Computed values

VPt4Si5 (P3m1); PBEsol+DMFT; calculated VBM–CBM gap 0.00 eV
BaPt3Cu2 (P6/mmm), -2.4% uniaxial strain along [0001]; HSE06 hybrid DFT; calculated VBM–CBM gap 0.00 eV
ordered La2GeBr1.5Cl0.5 (Cm); r²SCAN+D3(BJ); calculated VBM–CBM gap 0.59 eV
MgTiRhIn (F-43m); HSE06 hybrid DFT; calculated VBM–CBM gap 0.81 eV
CaZn7O8 (P3m1), +1.5% biaxial strain in the (10-10) plane; PBE0; calculated VBM–CBM gap 3.42 eV
K2HgSnSe4 (I-42m), at 1 GPa; WC; calculated VBM–CBM gap 1.49 eV [observed: K2HgSnSe4 (tetragonal) at ambient pressure: band gap = 2.01 eV]
Ba6Bi3O2 (I4/mmm); HSE06 hybrid DFT; calculated VBM–CBM gap 0.00 eV
RbAuPuTe3 (Cmcm); HSE06 hybrid DFT; calculated VBM–CBM gap 0.00 eV
(010) Ge2Sb2SeTe4 surface (Cm), 11.8 Å film; r2SCAN meta-GGA; calculated VBM–CBM gap 0.85 eV [observed: Ge2Sb2SeTe4 (alloy, R-3m): band gap = 0.59 eV (film, FTIR reflectance and ellipsometry)]
Nb2CuCS2 (P3m1), at 10 GPa; HSE06 hybrid DFT; calculated VBM–CBM gap 0.00 eV
HgS (I-4m2); HSE03; calculated VBM–CBM gap 0.20 eV [observed: HgS (phase not stated): band gap = 2.0 eV (pigment vermilion)]
Fe2Ge3 (P-4c2); HSE06+D3; calculated VBM–CBM gap 0.08 eV
C9H20N4 (Cmc21); HSE06 hybrid DFT; calculated VBM–CBM gap 6.06 eV
Mg3MnH7 (P63/mmc); r2SCAN meta-GGA; calculated VBM–CBM gap 2.10 eV
NaAg2TiF7 (Cm); DD-RSH-CAM; calculated VBM–CBM gap 6.65 eV
V3O(PO4)3 (P21/m); HSE06 hybrid DFT; calculated VBM–CBM gap 1.72 eV
Nb5Ru (Cmmm); TASK; calculated VBM–CBM gap 0.00 eV
kesterite-type Cu2ZnGeSe4, on the r2SCAN structure; PBEsol with ACBN0's U's; calculated VBM–CBM gap 0.50 eV [observed: band gap = 1.38 eV (powder, diffuse reflectance)]
Rb5CdF8 (I-4); r2SCAN meta-GGA; calculated VBM–CBM gap 0.00 eV
ordered Ga0.5Al1.5O3 (Pc); HSE06 hybrid DFT; calculated VBM–CBM gap 6.75 eV [observed: Ga0.5Al1.5O3 (alloy, R-3c): band gap = 7.88 eV (film, XPS energy-loss onset)]
FeReF7 (C2/c); HSE06+D3; calculated VBM–CBM gap 0.97 eV
CsPbIrH6 (P3m1); HSE06 hybrid DFT; calculated VBM–CBM gap 2.93 eV
ZnSe (Fm-3m); HSE06+D3; calculated VBM–CBM gap 0.00 eV [observed: ZnSe (F-43m): band gap = 2.7 eV (bulk)]
ordered Mg0.5Hg0.5O (R-3m); GW (G0W0 from r²SCAN); calculated VBM–CBM gap 3.59 eV